DFT-r2SCAN run on BaPd3O4 in Pm-3n finished: reflectivity at 450 nm = 37 %, reflectivity at 550 nm = 33 %, reflectivity at 633 nm = 32 %, reflectivity at 650 nm = 34 %
GW (G0W0@r2SCAN) run on cubic LaAlO3 in Pm-3m, no. 221 finished: theoretical band-gap energy = 5.32 eV; vs measured: LaAlO3 (R-3c): band gap 5.6 eV (single crystal, optical measurement)
DFT-r2SCAN run on ordered chalcopyrite ZnSnP2 finished: a-axis thermal pressure coefficient at 300 K = 1.3 MPa/K, b-axis thermal pressure coefficient at 300 K = 1.3 MPa/K, thermal pressure coefficient along the c axis at 300 K = 1.4 MPa/K
DFT-r2SCAN run on Ca2MgAu6 in P-3m1, no. 164 finished: n(Au 5d) per atom summed over filled states = 9.8, normalized first moment of the occupied Au 5d projected density of states about E_F = -4.60 eV